We ran DFT (r2SCAN) on Na2AuAs in Cmcm, orthorhombic and found that its crystal density is 5.92 g cm⁻³, its formation energy ΔE_cp relative to the most competing phases is -77 meV per atom and its crystal binding energy relative to isolated atoms is 2.70 eV per atom. Measurements on K2SrTa2O7 (I4/mmm) find an optical gap of 3.8 eV (roughly, at an unstated temperature, by diffuse reflectance, on a powder). When layered perovskite K2SrTa2O7 is calculated with r2SCAN+SOC, the calculated bandgap energy is 2.62 eV. We ran r2SCAN+rVV10 on Rb2GaBS4 in Fddd, orthorhombic and found that its calculated bandgap energy is 3.17 eV. We ran DFT (r2SCAN) on Hf3Pd4Sb4 in I-42m, tetragonal and found that its avg. Bader charge (Hf) is 1.75 e, its avg. Bader charge (Pd) is -1.05 e and its avg. Bader charge (Sb) is -0.27 e. We ran DFT (r2SCAN) on LaNiAl4 in Cmcm, orthorhombic and found that its EFG V_zz (La) is 8.86 ×10²¹ V/m², its η_Q(La) is 0.64, its size of the La NMR quadrupolar coupling C_Q is 44.1 MHz, its highest NQR transition frequency for La is 9.05 MHz, its EFG V_zz (Ni) is -1.36 ×10²¹ V/m² and its η_Q(Ni) is 0.79. We ran DFT (r2SCAN) on Ni2CoTe4 in Imma, orthorhombic and found that its second-order elastic constant C44 is 34.4 GPa, its second-order elastic constant C55 is 37.0 GPa and its second-order elastic constant C66 is 42.7 GPa. When ordered Mg0.4Hg0.6S0.8Te0.2 in R3m, rhombohedral is calculated with hybrid DFT (HSE06), the calculated bandgap energy is 0.44 eV. We ran r2SCAN+rVV10 on Mn3PSe8 in R-3m, rhombohedral (remark: Some of its fitted couplings may be false, so none of these values can be relied on) and found that its site-averaged Mn spin moment (incl. induced contributions) is 2.7 μB. We ran DFT (PBEsol) on a neutral Hg vacancy (site 1 of 2) in Hg2Zn5Te7 in R3m (42-atom cell, from the pure elements) (remark: doubtful: it relaxed to a cell whose proportions differ from the given one's by over 8%) and found that its E_f is 1.10 eV. When K3PrTm2Se6 in C2/m, monoclinic is calculated with r2SCAN+rVV10, the m*_DOS (electrons) is 1.4 m₀, the effective conduction band density of states (300 K) is 4.1e+19 cm^-3, the splitting between the lowest and second-lowest conduction bands is 0.35 eV, the hole mass is 0.71 m₀, the hole density-of-states effective mass is 1.3 m₀ and the N_V (300 K) is 3.7e+19 cm^-3. When Sr2MgAu2 in C2/m is calculated with DFT (r2SCAN), the unscreened Drude ħω_p is 3.40 eV, the smallest principal Drude plasma energy ħω_p is 3.25 eV, the ħω of the lowest plasmon is 4.17 eV, the optical transparency window width ΔE above the plasmon is 0.00 eV, the quasi-static Q_LSPR (−ε_1/ε_2) at 633 nm is 1.0 and the α_s (opaque sample) is 31 %. When La4Co2Ni5 in P2/m, monoclinic is calculated with DFT (r2SCAN), the EFG V_zz (Co) is 4.18 ×10²¹ V/m², the η_Q(Co) is 0.89, the size of the Co NMR quadrupolar coupling C_Q is 42.5 MHz and the highest NQR transition frequency for Co is 8.33 MHz. When amorphous Ta50Ti50 oxide is calculated with r2SCAN+rVV10 (remark: a learned potential made the glass), the volumetric mass density is 6.18 g cm⁻³. We ran hybrid DFT (HSE06) on ZnSnSe in P3m1, trigonal and found that its bulk modulus B_0 is 52 GPa. We ran hybrid DFT (HSE06) on ZnAlSbTe in R3m and found that its formation enthalpy is -0.44 eV per atom. We ran PET-MAD-S 1.6 (machine-learned potential) on ordered In0.4Al0.6P0.4Sb0.6 in R3m, rhombohedral and found that its modulus of rigidity (Hill average) is 27.67 GPa, its Young's modulus (Voigt–Reuss–Hill average) is 71.14 GPa, its c11 is 94.37 GPa, its c12 is 36.13 GPa, its c13 is 31.65 GPa and its c33 is 110.9 GPa. When SrCeN2 in R-3m, rhombohedral is calculated with DFT (r2SCAN), the mean vibrational wavenumber of the Sr sublattice is 135 cm-1, the mean vibrational wavenumber of the Ce sublattice is 148 cm-1 and the mean vibrational wavenumber of the N sublattice is 314 cm-1. We ran DFT (r2SCAN) on HgSnGeO5 in C2/c and found that its valence-band hole effective mass at an angle of 5° to the reciprocal axis a* is 3.4 m₀, its b-axis hole mass m_h,b is 7.8 m₀ and its valence-band hole effective mass at an angle of 5° to c is 8.3 m₀. When rhombohedral antimony telluride in R-3m, rhombohedral (sheared by +3.6% between the [1-100] and [11-20] axes) is calculated with DFT-LDA, the energy relative to the unstrained structure is 3.853 meV per atom and the shear component of the stress tensor is 1.110 GPa. When SrNiIn in C2/m is calculated with DFT (r2SCAN), the formation enthalpy is -0.33 eV per atom. When cubic rhenium trioxide in Pm-3m, cubic is calculated with HSEsol, the DOS within ~0.2 eV of E_F is 0.177 states/eV per atom and the average Fermi velocity is 10.71 10⁵ m/s. When Tl2CdU2Se6 in C2/m is calculated with r2SCAN+rVV10, the net magnetization is 0.00 μB per atom. When K4U3O8(AsO4)2 in P21/c is calculated with DFT (r2SCAN), the effective mass of holes in the a direction is 3.9 m₀. We ran DFT (r2SCAN) on BiMg2ZrO6 in R3, rhombohedral and found that its conduction-band effective mass is 1.30 m₀. When Pnma LaYO3(110) on P63/mmc MoSe2(0001) is calculated with r2SCAN+rVV10 with HSE06 band edges, the band offset VBM(LaYO3) − VBM(MoSe2) is -0.654 eV and the band offset CBM(LaYO3) − CBM(MoSe2) is 4.30 eV. Experimentally, KO3I (P1) has an optical gap of 4.02 eV (single crystal, 298 K, optical absorption edge). When KO3I in P21/m is calculated with DFT (PBEsol), the calculated bandgap energy is 2.97 eV. When PbHg2Zn2Se5 in R3m is calculated with PET-OMat-S (machine-learned potential), the formation enthalpy is -0.40 eV per atom. When CaCdZn2O4 in P3m1 is calculated with MACE-MPA-0 (machine-learned potential), the formation enthalpy is -1.75 eV per atom. We ran DFT (r2SCAN) on PaRuPH in P4/nmm, tetragonal and found that its unscreened Drude ħω_p is 3.32 eV, its smallest principal Drude plasma energy ħω_p is 2.80 eV, its ħω of the lowest plasmon is 18.20 eV, its α_s (opaque sample) is 50 %, its visible light transmittance of a 10 nm film is 24 % and its energy width ΔE of the hyperbolic window is 0.00 eV. We ran hybrid DFT (HSE06) on Ba2FeSbO6 in Fm-3m, cubic (temperature: 300) (remark: without scattering by spins) and found that its phonon thermal conductivity in the direction of highest conductivity at room temperature from HSE06 Boltzmann transport calculations is 6.13 W/mK, its Tr(κ_L)/3 of the isotope-pure crystal at room temperature from the phonon Boltzmann equation with HSE06 is 6.16 W/mK, its a-axis lattice thermal conductivity at room temperature (BTE, HSE06) is 6.13 W/mK, its lattice thermal conductivity along the b axis at room temperature from the Boltzmann transport equation with HSE06 is 6.13 W/mK and its c-axis κ_l at room temperature obtained by solving the BTE at the HSE06 level is 6.13 W/mK. When HgGaAlSe2S2 in C2, monoclinic is calculated with r2SCAN+rVV10, the conduction-band effective mass is 0.21 m₀. When CrAl2 in Cmcm, orthorhombic is calculated with DFT (r2SCAN), the site-averaged Cr spin moment (incl. induced contributions) is 2.2 μB.